Task: estimate the r²SCAN+rVV10 result for monoclinic PaPu$_2$S$_6$Tl$_2$ (C2/m, no. 12).
Answer: volume 29.1 Å³ per atom

Task: estimate the PET-OMat-S (machine-learned potential) result for tetragonal AgFeSb (P4/nmm, no. 129).
Answer: volume 18.6 Å³ per atom

Task: estimate the r2SCAN result for BaPt6B4 (P-3m1).
Answer: volume 16.0 Å³ per atom

Task: estimate the PET-MAD-S 1.6 (machine-learned potential) result for tetragonal Au$_4$BaPd$_2$ (I4/mmm, no. 139).
Answer: volume 20.0 Å³ per atom

Task: estimate the r2SCAN result for K3Tm(PO4)2 (P21/m).
Answer: volume 13.6 Å³ per atom

Task: estimate the r2SCAN result for orthorhombic Cs$_2$HgSe$_2$ (Pbam, no. 55).
Answer: volume 41.8 Å³ per atom
In the lab, Cs2HgSe2 (Pbam) shows a volume of 39.83 Å³/atom (100 K, diffraction).

Task: estimate the r2SCAN result for tetragonal AlGa$_3$Sr (I4mm, no. 107).
Answer: volume 21.3 Å³ per atom

Q: What does r2SCAN give for tetragonal Cs$_2$GeI$_4$ (I4/mmm, no. 139)?
A: The volume is 47.7 Å³ per atom.

Q: What does r²SCAN+rVV10 give for ZnInF3 (Cmcm)?
A: The volume is 14.5 Å³ per atom.

Q: What does r2SCAN give for tetragonal In$_2$Rh (P4/mmm, no. 123)?
A: The volume is 21.1 Å³ per atom.

Q: What does r2SCAN give for hexagonal Al$_3$La$_2$Rh (P6$_3$/mmc, no. 194)?
A: The volume is 21.2 Å³ per atom.

Q: What does r2SCAN give for monoclinic CaMgRb$_2$Sb$_2$ (P2$_1$/m, no. 11)?
A: The volume is 37.7 Å³ per atom.

Q: What does r²SCAN+U give for rhombohedral CrNi$_2$O$_6$Os (R-3, no. 148)?
A: The volume is 10.3 Å³ per atom.

Q: What does r2SCAN give for CsRbH4N2 (Pm) (+3% biaxial strain in the (001) plane)?
A: The volume is 17.3 Å³ per atom.

Task: estimate the r²SCAN+U result for triclinic Cu$_2$IrNiO$_6$ (P1, no. 1).
Answer: volume 10.2 Å³ per atom

Q: What does r2SCAN give for orthorhombic Cd$_3$Se$_4$Sn (Fmmm, no. 69)?
A: The volume is 24.0 Å³ per atom.

Task: estimate the r²SCANh result for Ag16Hg7PdGe8S32 (P1).
Answer: volume 22.9 Å³ per atom

Q: What does r2SCAN give for rhombohedral NdNpO$_4$ (R-3m, no. 166)?
A: The volume is 13.5 Å³ per atom.

Task: estimate the r²SCAN+rVV10 result for Gd2GeAt2 (P-3m1).
Answer: volume 34.7 Å³ per atom

Q: What does LDA give for trigonal lithium aluminum selenide (P-3m1, no. 164)?
A: The volume is 17.7 Å³ per atom.

Q: What does r²SCAN+rVV10 give for cubic AcAgCl$_6$Fr$_2$ (Fm-3m, no. 225)?
A: The volume is 34.0 Å³ per atom.

Q: What does HSEsol give for cubic Ag$_3$Zn (Pm-3m, no. 221)?
A: The volume is 16.2 Å³ per atom.

Task: estimate the r2SCAN result for tetragonal BNiRh$_2$Y (P4/mmm, no. 123) (-2% uniaxial strain along [100]).
Answer: volume 13.8 Å³ per atom

Q: What does r²SCANh give for triclinic Ag$_6$As$_6$CdHgO$_{24}$Sr$_4$ (P1, no. 1)?
A: The volume is 14.6 Å³ per atom.

Task: estimate the r²SCAN+U result for monoclinic SrCo$_2$(PO$_4$)$_2$·2H$_2$O (C2/m, no. 12).
Answer: volume 9.7 Å³ per atom

Task: estimate the PBEsol+D3(BJ) result for Be2Ge2PAs3 (C2).
Answer: volume 18.5 Å³ per atom

Q: What does r2SCAN give for tetragonal Ca$_2$MnRh$_4$Sb$_3$ (P-4m2, no. 115)?
A: The volume is 20.3 Å³ per atom.

Q: What does r²SCAN+rVV10 give for monoclinic AsCsSe$_2$ (P2$_1$/c, no. 14)?
A: The volume is 33.5 Å³ per atom.
In the lab, it shows a volume of 33.99 Å³/atom (292 K, diffraction).

Q: What does r2SCAN give for trigonal LiSTeY (P3m1, no. 156)?
A: The volume is 26.7 Å³ per atom.

Task: estimate the r2SCAN result for monoclinic Ni$_3$Ru$_5$ (C2/m, no. 12).
Answer: volume 12.5 Å³ per atom

Q: What does BEEF-vdW give for orthorhombic lanthanum ferrite (Imma, no. 74)?
A: The volume is 12.1 Å³ per atom.
When LaFeO3 (Pnma) is measured, the volume is 12.14 Å³/atom (275 K, diffraction).

Task: estimate the PET-OMat-S (machine-learned potential) result for LaIr2Ga2 (P4/nmm).
Answer: volume 19.3 Å³ per atom